Computed values

compound	space group	system	theory	remark	result	experiment
Cs2Ni3Se4	#69	-	r2SCAN	-	cell volume per atom 27.2 Å^3/atom	-
Rb3SbS4	I-43m	-	r2SCAN	-	cell volume per atom 32.8 Å^3/atom	Rb3SbS4 (Pnma): volume = 32.73 Å³/atom (diffraction)
MnFe2B	#82	-	r2SCAN	-	mass per unit volume 7.21 g/cm3; energy relative to the most stable decomposition products 76 meV atom⁻¹; cohesive energy 4.85 eV atom⁻¹; electronic density of states at the Fermi level N(E_F) 0.56 per eV per atom	-
CaCu2	I4/mmm	-	PBEsol	-	lowest ω_opt(Γ) (< 0 if imaginary) 131.1 cm⁻¹	-
TaNCl	#166	-	r²SCAN+rVV10	-	net magnetic moment μ 0.00 μB per atom	-
D022-TiGa3	-	-	PBEsol	-	cell volume per atom 15.2 Å^3/atom	volume = 15.67 Å³/atom (diffraction)
NbMo3Re4	#229	-	r2SCAN	-	cell volume per atom 15.5 Å^3/atom	-
B6N5As	#155	at p = 3 GPa	HSE06@PBE	-	calculated E_g (direct) 2.476 eV	-
K4MoO5	#2	-	HSE06	-	calculated direct band gap 4.35 eV	-
TaS2	#156	-	r²SCAN+rVV10	-	cell volume per atom 19.7 Å^3/atom	TaS2 (Fmm2): volume = 35.06 Å³/atom (diffraction)
WTaC2	#25	-	PBEsol	-	E_form -0.24 eV atom⁻¹	-
BaScInBr6	#4	-	r²SCAN+rVV10	-	E_form -1.89 eV atom⁻¹	-
Mg5Sb2Br4	C2	-	HSE06	-	calculated direct band gap 2.11 eV	-
NaTaN2	#166	-	PBEsol	-	isotropic shear modulus μ (Hill approximation) 101.7 GPa; polycrystalline Young's modulus (Hill) 246.9 GPa; elastic modulus C11 430.5 GPa; elastic modulus C12 83.50 GPa; elastic modulus C13 39.93 GPa	-
Mg3CdO4	#221	-	r2SCAN	doubtful: it includes the strain energy of another functional's geometry	E_mix (ref. CdO and MgO, both Fm-3m) 152.1 meV atom⁻¹	-
CeAsS	P4/nmm	-	r2SCAN	-	largest atomic magnetic moment 0.86 Bohr magnetons; absolute DOS spin polarization at E_F 0.0 %	-
1T-Sc2CCl2	#164	-	r²SCAN+D4, averaged at 300 K	-	average hole effective mass 1.92 m_e	-
Cs2RbAu(N3)2	#12	-	r²SCAN+rVV10	-	mass per unit volume 4.69 g/cm3; cohesive energy 3.74 eV atom⁻¹	-
α-NaAlO2	-	+1.2% (0001) biaxial strain	PBE+D3	-	hole effective mass m_h* harmonically averaged over directions 2.124 m_e; strain energy 3.335 meV atom⁻¹; average in-plane stress (σ_xx + σ_yy)/2 (tensile > 0) 4.570 GPa	-
GaAs	-	-	B3LYP	-	calculated electronic band gap 1.47 eV	band gap = 1.42 eV (zincblende, 300 K, spectroscopic ellipsometry)
PbTiO3	P4mm	+2% biaxial strain in the (001) plane	optB88-vdW	-	calculated electronic band gap 1.73 eV	-
CoF3	#15	double counting: following, kelvin: 600	PBEsol+DMFT at 600 K	-	magnetic-ion PDOS normalized to the total DOS at the poorer DMFT gap edge (0 when the gap is absent or determined by a wide band) 83 %	-
LaNi2Ge	#166	-	r2SCAN	-	cell volume per atom 18.0 Å^3/atom	-
LiCu2Si	#225	-	PET-OMAD-S (machine-learned potential)	-	speed of sound (longitudinal, polycrystalline) 5.457 km s⁻¹; transverse wave speed c_T in a polycrystalline solid 2.915 km s⁻¹; Debye temperature from elastic constants 430.0 K	-
HfZrSi2O8	#71	-	SevenNet-0 (machine-learned potential)	-	E_form -2.89 eV atom⁻¹	-
Y2IrC2	#139	-	r²SCAN+rVV10	-	E_form -0.47 eV atom⁻¹	-
YScN2	P3m1	-	MACE-MPA-0 (machine-learned potential)	doubtful	compression modulus 134 GPa	-
CoBr2	-	free-standing 2D crystal, 180°-twisted bilayer with Br directly above non-interfacial Br	rev-vdW-DF2	-	largest local spin magnetic moment μ_spin 2.424 Bohr magnetons	-
rutile NiF2	#136	-	r²SCAN+U	-	mass per unit volume 4.80 g/cm3; energy relative to the most stable decomposition products -463 meV atom⁻¹	density = 4.7 g/cm³ (298 K)
calcite (CaCO3)	-	-	r2SCAN	-	net magnetic moment μ 0.00 μB per atom	-
Li2CaTiO4	I-42m	-	r2SCAN	-	mass per unit volume 3.10 g/cm3; energy relative to the most stable decomposition products 25 meV atom⁻¹; cohesive energy 5.59 eV atom⁻¹	-
NiAs-type TiS	-	-	PBEsol	-	lattice parameter a 3.207 Å; cell parameter along the c axis 6.415 Å; mass per unit volume 4.646 g/cm3; avg. NN distance r_NN 2.450 Å	a = 3.299, c = 6.38 Å (NiAs type), density = 4.46 g/cm³